Computed values

We ran r²SCAN on Ca4AlSn3 (Pmm2) and found that its interband ε2 averaged over 800–2500 nm is 8.8. When free holes in hexagonal YInO3 (P63cm) is calculated with HSE06 with spin–orbit coupling, the Seebeck coefficient α for a doping density of 1e+18/cm³ at 300 K is 728 uV/K, the Seebeck coefficient α for a doping density of 1e+19/cm³ at 300 K is 530 uV/K, the Seebeck coefficient α for a doping density of 1e+20/cm³ at 300 K is 334 uV/K and the Seebeck coefficient α for a doping density of 1e+21/cm³ at 300 K is 157 uV/K. When Cs2AlGaF8 (I4/mmm) is calculated with r²SCAN+D4, the calculated bandgap energy is 7.18 eV. We ran r²SCAN on CdZn4S5 (R3m) (on the lattice of CdZn4Se5) and found that its calculated Eg^dir is 1.680 eV. In the lab, CdZn4S5 (alloy, F-43m) shows a band gap of 3.25 eV (film, 190 nm, optical absorption). When Sc2Ni3Ge (R-3m) is calculated with r²SCAN, the mean Bader atomic volume of scandium is 10.8 Å^3, the mean Bader atomic volume of nickel is 15.2 Å^3 and the mean Bader atomic volume of germanium is 17.2 Å^3. When Y2Pd3AlSi4 (P-4m2) is calculated with r²SCAN, the bulk resistivity times mean free path along the axis where the product is largest is 37.9 ×10⁻¹⁶ Ω m². We ran r²SCAN+rVV10 on Ga2Se3 (I41md) (at T = 300 K) and found that its 100 × F_cubic/F_harmonic at classical thermal displacements is 19, its four-phonon scattering as a percentage of all scattering of heat-carrying phonons is 24 and its tunnelling contribution as a percentage of thermal conductivity is 3. When P-3m1 Ni2In3(10-10) on P63/m Ca5P3O12F(11-20) is calculated with r²SCAN+rVV10, the minimum interfacial distance is 2.03 Å and the interface dipole potential step ΔV is 1.41 eV. We ran MACE-MPA-0 (machine-learned potential) on Cs4OBrI (I4mm) and found that its lowest ω_opt(Γ) (< 0 if imaginary) is 13.75 1/cm. When ordered Mg0.25Hg0.75O (P-43m) is calculated with HISS (remark: doubtful), the calculated Eg^dir is 0.998 eV. When BaHgBr4 (I41/a) is calculated with r²SCAN+rVV10, the density-of-states mass of conduction electrons is 0.44 mₑ, the effective density of states in the conduction band at 300 K is 7.4e+18 per cm³, the energy of the next conduction band above the lowest one is 0.90 eV, the hole effective mass mp* is 3.0 mₑ, the mdh* is 6.8 mₑ and the effective density of states in the valence band at 300 K is 4.4e+20 per cm³. We ran r²SCAN on a-Si–Ta–Y–O (24.9 at.% Si, 5.6 at.% Ta, 2.3 at.% Y and 67.2 at.% O) (remark: a learned potential made the glass) and found that its calculated band gap including tail states is 4.354 eV. We ran r²SCAN on K3NiO2 (P42/mnm) and found that its volume per atom is 21.0 Å^3/atom. Experimentally, K3NiO2 (P41212) has a volume of 21.34 Å³/atom (diffraction). We ran HSE on the (011) face of CaNi2O3(O2) (Pmmn) (terminated by O over Ni (out of NiO), O and NiO, from the bulk band edges) and found that its surface EA is 4.62 eV. When Ba2S3 (I41md) is calculated with r²SCAN+rVV10, the one-dimensional r.m.s. amplitude of vibration of barium atoms at 298 K is 0.122 Å and the one-dimensional r.m.s. amplitude of vibration of sulfur atoms at 298 K is 0.133 Å. We ran r²SCAN+rVV10 on Rb3KU2Se6 (C2/m) and found that its energy above the ground-state hull is 15 meV atom⁻¹, its cohesive energy Ec is 4.20 eV/atom, its crystal density is 5.27 g cm⁻³ and its formation energy E_f calculated with spin–orbit coupling (SOC) is -1.564 eV/atom. When YbGa2 (P63/mmc) is calculated with r²SCAN with spin–orbit coupling (remark: The undoped crystal's own electrons and holes change the coefficient by 10 μV/K or more up to 10²¹ per cm³ at 300 K, up to 10²¹ at 600 K and up to 10²¹ at 900 K, and the second set's often at heavier doping and lower temperature too. Those values, of which some even have their sign reversed, hang on the overlap, and on giving electrons and holes the same relaxation time. r2SCAN can close a real gap), the σ/τ at zero doping and T = 300 K is 79 ×10¹⁸ per Ω m s, the σ/τ at zero doping and T = 600 K is 130 ×10¹⁸ per Ω m s and the σ/τ at zero doping and T = 900 K is 170 ×10¹⁸ per Ω m s. We ran r²SCAN on AgAu9Sn2 (P-1) and found that its mean Bader atomic volume of silver is 17.4 Å^3, its mean Bader atomic volume of gold is 20.7 Å^3 and its mean Bader atomic volume of tin is 21.1 Å^3. We ran r²SCAN+rVV10 on Cs4SrSn3Te9 (R3) and found that its mean Bader atomic volume of cesium is 41.9 Å^3, its mean Bader atomic volume of strontium is 21.3 Å^3, its mean Bader atomic volume of tin is 25.9 Å^3 and its mean Bader atomic volume of tellurium is 50.4 Å^3. We ran r²SCAN on BaRuZn2Ge (P4/mmm) and found that its CIELAB lightness L* is 69, its redness (a*) is 2, its color parameter b* is -2 and its C*ab is 2. We ran BEEF-vdW on TiW2Ni (P4/nmm) (compare: mixture) and found that its energy of formation ΔEf at the BEEF-vdW level is -0.190 eV/atom, its Bayesian error estimate for the energy of formation (BEEF-vdW) is 0.025 eV/atom, its ensemble spread of the energy of decomposition into competing phases is 10 meV atom⁻¹ and its fraction of the ensemble in which it is lower in energy than the mixture of competing phases is 0.00 %. We ran PBE0 on the Sr–Si complex (Sr_La–Si_Al) in rhombohedral LaAlO3 (R-3c) and found that its pairing energy (Si_Al^{+1} + Sr_La^{0} → (Si_Al–Sr_La)^{+1}, > 0 is attractive) is 0.04 eV and its pairing energy (Si_Al^{+1} + Sr_La^{-1} → (Si_Al–Sr_La)^{0}, > 0 is attractive) is 0.13 eV. When Y5AgAl2 (I4/mcm) is calculated with r²SCAN, the formation energy is -0.30 eV/atom. When Au6Zn12Sn (R-3m) is calculated with r²SCAN, the unscreened Drude plasma frequency ħω_p is 5.37 eV, the minimum unscreened plasma energy over polarizations is 5.09 eV, the lowest volume plasmon energy Ep is 10.57 eV, the localised surface plasmon Q factor (−ε1/ε2) for 633 nm light is 1.0, the total solar absorptance of an opaque surface is 20 % and the luminous transmittance of a 10 nm thick film is 16 %. We ran r²SCAN on LaFe2Ge (P63/mmc) and found that its crystal density is 6.795 g cm⁻³, its average nearest-neighbor distance ⟨dNN⟩ is 2.552 Å, its lattice parameter a is 4.250 Å, its lattice constant c is 10.10 Å and its ⟨d⟩ from the Ge site to its 6 NNs is 2.469 Å. We ran r²SCAN on V2Co9Al (P4/mmm) and found that its V 3d partial density of states at the Fermi level per eV per V atom is 0.36, its Co 3d partial density of states at the Fermi level per eV per Co atom is 0.98 and its Al 3p partial density of states at the Fermi level per eV per Al atom is 0.20. We ran r²SCAN+rVV10 on TlIn2GaSe4 (I222) and found that its minimum Ga–Se interatomic distance is 2.44 Å, its minimum In–Se interatomic distance is 2.61 Å and its minimum Tl–In interatomic distance is 3.31 Å. We ran vdW-DF-cx on Ti6Si2BC (C2/m) and found that its electronic DOS in a window of about ±0.2 eV centered on the Fermi energy is 0.666 states/eV per atom. We ran HSE on Rb3GaF6 (P21/c) and found that its calculated lowest direct bandgap is 8.29 eV and its calculated band-gap energy (incl. SOC) is 8.24 eV. We ran r²SCAN+rVV10 with HSE06 band edges on a P-4m2 InGaP2(112) [zincblende (110)]/R-3m RbLaSe2(10-14) junction and found that its valence band offset (InGaP2 relative to RbLaSe2) is 0.68 eV and its conduction band offset (InGaP2 relative to RbLaSe2) is -0.41 eV. We ran r²SCAN on Y2IrPdAl4 (Amm2) and found that its N(EF) is 0.58 per eV per atom. When Ca2NiO4 (I4/mmm) (↑↓↑↓ spin stacking of (001) planes) is calculated with GGA-PBEsol, the volume per atom is 11.2 Å^3/atom.